Calculated properties

Calculations on Ba1 Ga2 I8 U1 [#10] with r2SCAN+U yield a heat of formation of -1.04 eV atom⁻¹.

With r2SCAN, we obtain for TaRuB [Pmma] a heat of formation of -0.67 eV atom⁻¹.

As measured, Hf1 Pt1 (Cmcm) has a formation enthalpy of -226 kJ/mol, or -1.171 eV/atom (experimental value quoted from Gachon et al.). Calculations on Hf1 Pt1 [#129] with PBEsol yield a heat of formation of -0.87 eV atom⁻¹.

Calculations on La4 Ni3 Pt1 Si4 [#5] with MACE-MPA-0 (machine-learned potential) yield a heat of formation of -0.84 eV atom⁻¹.